DFT results

compound & space group & system & functional & result & experiment \\
\hline
AlLiSi & F$\bar{4}$3m & - & DFT (LDA) & softest optical mode frequency at q = 0 (negative if unstable) 366.3 1/cm & - \\
NiAs-type cobalt monoantimonide & P6$_{3}$/mmc & - & phonons alone in r2SCAN, at 300 K & r2SCAN electron mean free path at 300 K 9.5 nm & - \\
Zn$_{7}$Mg$_{3}$Sc$_{2}$ & P$\bar{3}$m1 & - & DFT-r2SCAN & theoretical density 5.04 g/cm^3; energy relative to competing phases 22 meV per atom; E$_{coh}$ 2.22 eV per atom; DOS at E$_{F}$ 0.51 per eV per atom & - \\
1T'''-moly disulfide & P31m & - & r2SCAN+D4 & computed difference between the minimum direct gap and the fundamental band gap of the freestanding monolayer 0.00 eV; single-layer E$_{vac}$ − E$_{VBM}$ (E$_{vac}$ − E$_{F}$ for a metal) 6.10 eV; vacuum level difference across the freestanding monolayer 0.13 eV; computed band gap increase from bulk to freestanding monolayer 0.47 eV; net sheet magnetisation of a free-standing layer 0 μB per nm² & - \\
GaPd$_{2}$Mg & Fm$\bar{3}$m & - & DFT-r2SCAN & formation energy per atom -0.71 eV per atom & - \\
VZr$_{2}$CN$_{2}$ & I4mm & at the lattice parameters of Ti$_{2}$VCN$_{2}$ & DFT-PBEsol & ⟨d$_{NN}$⟩ 2.024 Å; mean distance d$_{avg}$ of the 6 nearest atoms from the Zr site 2.111 Å & - \\
BaPbO$_{6}$H$_{6}$ & P3 & - & DFT-r2SCAN & atomic volume 11.5 Å3/atom & - \\
AgScSe$_{2}$ & P$\bar{3}$m1 & -0.75% biaxial strain parallel to (0001) & GLLB-SC & average electron effective mass 0.60 m_e & - \\
GeBrCl & Pnma & - & r2SCAN+rVV10 & theoretical density 3.71 g/cm^3; E$_{coh}$ 3.03 eV per atom & - \\
hcp elemental thallium & - & - & DFT-PBEsol & softest optical mode frequency at q = 0 (negative if unstable) 33.47 1/cm & - \\
Cd$_{3}$MgLiP$_{3}$ & Cm & - & DD-RSH-CAM with spin-orbit coupling & computed E$_{g}$^dir − E$_{g}$ (DD-RSH-CAM) 0.00 eV & - \\
SICl$_{2}$ & C2/m & - & r2SCAN+rVV10 & theoretical density 2.87 g/cm^3; energy relative to competing phases 119 meV per atom; E$_{coh}$ 1.93 eV per atom & - \\
CoKO$_{2}$ & I$\bar{4}$2d & neutral $\mathrm{V_{O}}$, at the O-rich extreme & r2SCAN+U & energy of formation 2.55 eV & - \\
Be$_{2}$Ni$_{3}$La & P6/mmm & - & DFT-r2SCAN & modulus of rigidity (G) 64 GPa; Young modulus 164 GPa & - \\
cubic barium difluoride & - & - & DFT-PBEsol & atomic volume 19.5 Å3/atom & volume 19.86 Å³/atom (diffraction) \\
ZnCs2Te2 & Ibam, no. 72 & - & DFT-HSE06 & computed energy band gap 3.03 eV & - \\